Crystal & Symmetry & Functional & Result \\
\hline
hübnerite (manganese tungstate) & - & a Pourbaix diagram (r2SCAN+rVV10, with tabulated energies of ions and oxides) & highest atomic fraction in aqueous or gaseous species (excluding O and H atoms) at pH 0 over the potential range 1.23 to 1.8 V 50 %; V(O-containing solid products)/V(parent) at maximum ΔG$_{pbx}$ over 1.23 to 1.8 V, pH 0 0.8; highest energy above the Pourbaix hull at pH 0 for potentials from 1.23 to 1.8 V 0.34 eV per atom \\
monoclinic MnNbO$_{4}$ & #12 & a Pourbaix diagram (r2SCAN+U, with tabulated energies of ions and oxides) & highest atomic fraction in aqueous or gaseous species (excluding O and H atoms) at pH 0 over the potential range 1.23 to 1.8 V 50 %; highest energy above the Pourbaix hull at pH 0 for potentials from 1.23 to 1.8 V 0.26 eV per atom \\